DFT (r2SCAN) run on La9In2Sn [P4/mmm, No. 123] finished: volume = 32.6 Å³/atom
r²SCAN+rVV10 run on Ca3AsN(100) with a LaPb3(110) overlayer finished: shortest distance across = 2.35 Å, interface dipole = 2.37 eV
r²SCAN+rVV10 run on La3SeI7 [P3m1, No. 156] finished: field gradient Vzz (La) = 3.38 ×10²¹ V/m², field gradient's asymmetry (La) = 0.78, quadrupole coupling size (La) = 16.9 MHz, highest NQR line (La) = 3.38 MHz, field gradient Vzz (Se) = 1.89 ×10²¹ V/m², field gradient's asymmetry (Se) = 0.00
hybrid DFT (HSE06) run on gamma-TeO2, +2% strain applied along the [001] axis finished: volume = 16.5 Å³/atom; vs expt.: unstrained TeO2 (P212121): volume 15.23 Å³/atom (diffraction)